α-As₂Te₃ [#12] by r²SCAN+D3 => volume 29 Å³/atom; vs measured: volume 28.25 Å³/atom (diffraction)
layered LiNbO₂ by HSE => lattice constant a 2.889 Å, c-axis lattice parameter 10.41 Å, ρ 5.817 g/cm^3, average nearest-neighbor distance ⟨dNN⟩ 2.113 Å, shortest bond length from Nb to its first coordination sphere 2.121 Å, maximum first-shell bond length around niobium 2.121 Å; vs measured: a = 2.921, c = 10.459 Å (diffraction)
Sc₃Zn₂Ga [#164], neutral Zn vacancy, 36 atoms/cell by r²SCAN => DOS within ~0.4 eV of EF 0.694 states/eV per atom
Sr3Ga2O6 [I4/mmm] by r²SCAN => E_f -2.6 eV/atom